{"formula": "Mg4SnSiO8", "sg": "F-43m", "xc": "PBEsol", "enthalpy of formation [eV atom⁻¹]": -2.54}
{"formula": "Bi2Sb2Se3Te3", "sg": "Cm", "xc": "HSE06@PBE", "theoretical electronic band gap [eV]": 0.25}
{"formula": "SrAgBr", "sg": "P4/nmm", "xc": "r2SCAN, from the optical spectrum", "intraband plasma frequency [eV]": 2.28}
{"formula": "ScInN2", "sg": "R3m", "case": "+2.25% uniaxial strain parallel to [11-20]", "xc": "PBEsol on HSE06 bands + spin-orbit coupling", "directionally averaged electron mobility at 300 K [cm²/(V s)]": 818.7, "electron mobility parallel to the applied stress at 300 K [cm²/(V s)]": 965.9, "mean transverse electron mobility (⊥ to the loading axis, 300 K) [cm²/(V s)]": 745.1, "hole mobility at 300 K averaged over x, y and z [cm²/(V s)]": 43.06, "300 K mobility of holes in the loading direction [cm²/(V s)]": 35.91, "mean hole mobility transverse to the applied stress at 300 K [cm²/(V s)]": 46.63}
{"formula": "BiSn2Te2", "sg": "I4/mmm", "case": "anion: Te", "xc": "r2SCAN", "ΔE_hydrolysis (to H2Te) [eV per H₂O]": 0.73}
{"formula": "GaAs, doped with 10^19.12 cm⁻³ Be, grown at 1000 °C with anion share 0.38", "xc": "HSE (33% exact exchange) defect and phase energies in mass action", "log10 of the solid solubility limit in atoms/cm³": 20.04, "dopant supersaturation [eV]": -0.482}
{"formula": "galena (lead sulfide)", "sg": "Fm-3m", "experimental value": "smallest direct gap 0.41 eV (rocksalt, 300 K)", "xc": "GW (G0W0@PBE)", "theoretical minimum direct band gap [eV]": 0.813}
{"formula": "half-Heusler GdPtBi", "experimental value": "ordered moment 7.6 μB (half-Heusler (MgAgAs type), for Gd, 0 K, neutron powder diffraction)", "xc": "r2SCAN", "maximum site-projected spin moment [Bohr magnetons]": 6.818}